First-principles data

Within HSE06, the (110) surface plane of Ba₂PtO₃ (Immm, no. 71) (Ba₂PtO₂-terminated, with O beneath, from the bulk band edges) is found to have a CBM depth below vacuum of 1.87 eV. perovskite NaCoF₃ was studied in r2SCAN+U, where its volume per atom equals 11.7 Å^3/atom. When it is measured, the volume is 11.83 Å³/atom (293 K, diffraction). Within PBEsol, RhCo5 (P4/mmm) (on the lattice of RhCu5) is found to have a lowest q = 0 optical phonon frequency ν_opt (minus sign if imaginary) of 96.06 cm^-1. Within r²SCAN, Cu₂TaF₈ (P3̄m1, no. 164) is found to have a DOS at the Fermi level (SOC included) of 0.15 per eV per atom and an atomization energy per atom with SOC of 4.55 eV per atom. MgRuP (P6̄2m, no. 189) was studied in r²SCAN, where its wavelength at the reflectance minimum equals 450 nm and its reflectivity at the bottom of the spectral dip equals 38 %. Fluorine at the oxygen position (F_O) in β-Sr₂SiO₄ (site 4e at 0.29 0.0 0.57, in the growth that favours it most) was studied in r2SCAN with HSE06 band edges, where its ΔEf(q = +1) with the Fermi energy at the VBM equals -2.94 eV and its ΔEf(q = -1) with the Fermi energy at the VBM equals 7.42 eV. Within r²SCAN, MgRuBi (I4/mmm, no. 139) is found to have a mean Bader charge on magnesium atoms of 1.57 e, a mean Bader charge on ruthenium atoms of -1.06 e and a mean Bader charge on bismuth atoms of -0.51 e. Within HSE06, Ga₆P₂As₃Sb (P4̄m2, no. 115) (+3% biaxial strain in the (001) plane) (remark: without LO-TO splitting) is found to have an ω_max(Γ) of 346 cm^-1. Within r2SCAN+U, CuFe₂Ti₃(PO₄)₆ (P1, no. 1) is found to have an energy above hull (E_hull) of 33 meV/atom and a ρ of 3.37 g/cm³. SnSe (010) (Cmcm) deposited on BaZrO₃ (100) was studied in r2SCAN+rVV10 with HSE06 band edges, where its ΔEv (film relative to the substrate) equals 2.41 eV and its ΔEc (film relative to the substrate) equals -1.78 eV. Within r2SCAN+rVV10, the 121Sb Mössbauer parameters of YCu₂Sb₂O₄Se₂ (I4/mmm, no. 139) is found to have an antimony isomer shift referenced to InSb of -5.89 mm/s, a quadrupolar coupling constant at the Sb nucleus of 7.89 mm/s, an electric field gradient Vzz at Sb of -18.0 ×10²¹ V/m² and a Sb-site field-gradient asymmetry parameter of 0.00. Within r2SCAN+U, Ba₂NiPoO₆ (C2/m, no. 12) is found to have a ⟨μ_spin(Ni)⟩ including induced moments of 2 Bohr magnetons. rutile VO₂ was studied in SCAN, where its maximum on-site magnetic moment equals 0.78 Bohr magnetons, its saturation magnetic polarisation Js equals 0.00 T and its energy of the lowest non-ferromagnetic order relative to the ferromagnetic state equals -3 meV per magnetic atom. Ca₄Ir₇As₆ (Im3̄m, no. 229) was studied in r²SCAN, where its density of electronic states at εF equals 0.45 per eV per atom. MgLaGe₂ (P4/mmm, no. 123) was studied in HSE06, where its calculated bandgap equals 0.00 eV. Within r2SCAN+rVV10 and r2SCAN, Sb₂O₂(CO₃) (Cm, no. 8) is found to have an elastic tensor component C46 of 12.0 GPa. RbAcMgSe₃ (P2₁/m, no. 11) was studied in r2SCAN+rVV10, where its electron occupation of the 4p subshell per rubidium atom equals 6.0, its normalized first moment of the occupied Rb 4p projected density of states about the VBM equals -10.03 eV, its electron occupation of the 6d subshell per actinium atom equals 1.8, its electron occupation of the 5f subshell per actinium atom equals 0.5, its normalized first moment of the occupied Ac 5f projected density of states about the VBM equals -1.81 eV and its electron occupation of the 4p subshell per selenium atom equals 5.0. Free carriers (electrons) in CsBe₂(BO₃)F₂ (R32, no. 155) was studied in HSE06 + SOC, where its absolute Seebeck coefficient S(T = 600 K) at doping level N = 1e+18 cm⁻³ equals -496 μV K⁻¹, its absolute Seebeck coefficient S(T = 600 K) at doping level N = 1e+19 cm⁻³ equals -300 μV K⁻¹ and its absolute Seebeck coefficient S(T = 600 K) at doping level N = 1e+20 cm⁻³ equals -126 μV K⁻¹. Within r²SCAN, ZrAuZn4 (P6/mmm) is found to have a bulk modulus B of 117 GPa. Within r²SCAN, Lu₂Ni₂In (P4/mbm, no. 127) is found to have a density of electronic states at εF of 0.53 per eV per atom. La₃NiPt₂ (Pnma, no. 62) was studied in r²SCAN, where its dNN(Ni–Pt) equals 2.58 Å, its dNN(La–Ni) equals 2.93 Å and its dNN(La–Pt) equals 3.03 Å. Within r2SCAN+U+rVV10, CsVCl₃ (P6₃/mmc, no. 194) is found to have a net magnetic moment μ of 0.00 μB per atom. Within r²SCAN, Ba8SrAu4 (C2/m) is found to have an elastic tensor component C44 of 7.2 GPa, an elastic tensor component C55 of 6.3 GPa, an elastic tensor component C66 of 5.6 GPa, an elastic tensor component C15 of 1.0 GPa, an elastic tensor component C25 of 2.9 GPa and an elastic tensor component C35 of -0.2 GPa. Within r²SCAN, TiNb₆In (Amm2, no. 38) is found to have a d_max from Ti to its first coordination shell of 3.462 Å. MgGa₂Se₄ (P4̄2m, no. 111) was studied in r²SCAN (remark: doubtful), where its direction-averaged hole mass mh (harmonic mean) equals 0.847 m_e. Sr₅AsP₇ (Cm, no. 8) was studied in PBEsol, where its volume per atom equals 25.4 Å^3/atom. Within r²SCAN, La₆AuZn₅ (Immm, no. 71) (remark: metallic, and in good metals electrons carry most of the heat) is found to have a Pugh's ductility index (B/G) of 2.09, a longitudinal sound velocity of 3.50 km/s, a transverse sound velocity of 1.89 km/s, a Debye-averaged speed of sound of 2.11 km/s, a ΘD of 210 K and a minimum phonon thermal conductivity of 0.45 W/mK. pure-silica chabazite (SiO₂) (R3̄m, no. 166) was studied in r²SCAN, where its conduction-band density-of-states effective mass equals 0.70 m_e, its conduction band effective density of states Nc at room temperature equals 1.5e+19 cm^-3, its energy of the next conduction band above the lowest one equals 1.51 eV, its mh* (DOS) equals 23 m_e, its valence-band effective DOS at room temperature equals 2.7e+21 cm^-3 and its energy spacing of the two uppermost valence bands equals 0.00 eV. Within r²SCAN, V₅MnRu₄ (P4/mmm, no. 123) is found to have an orbital-resolved DOS at EF for V 3d (eV⁻¹ per V atom) of 1.15, an orbital-resolved DOS at EF for Mn 3d (eV⁻¹ per Mn atom) of 0.43 and an orbital-resolved DOS at EF for Ru 4d (eV⁻¹ per Ru atom) of 0.58. SrScMg₂ (P4/mmm, no. 123) was studied in r²SCAN, where its electron occupation of the 3d subshell per scandium atom equals 2.1 and its band center ε_3d − EF of occupied Sc states equals -0.86 eV. Within r²SCAN, Y₃Ni₂Si₄ (C2/m, no. 12) is found to have a bulk modulus B of 111 GPa. Within r²SCAN, ScCo₂Ga₃ (P6/mmm, no. 191) is found to have a CIELAB lightness of 73, a CIE 1976 a* coordinate of 7, a b* (CIELAB color) of 3 and a C* of 8.